Calculated properties

LaNiO3 (lanthanum nickel oxide) (Imma)
functional: PBEsol+DMFT
electronic heat capacity coefficient γ: 9.600 mJ/(mol K²)
measured: LaNiO3 (R-3c): Sommerfeld coefficient 11.7 mJ/(mol K²) (on a single crystal)

intermetallic SrLaMg2Rh (P4/mmm)
functional: r2SCAN
energy above hull: 74 meV/atom
cohesive energy: 3.25 eV/atom
states at Fermi level: 0.61 per eV per atom
unenhanced Sommerfeld coefficient: 7.25 mJ/(mol K²)
density: 4.19 g/cm³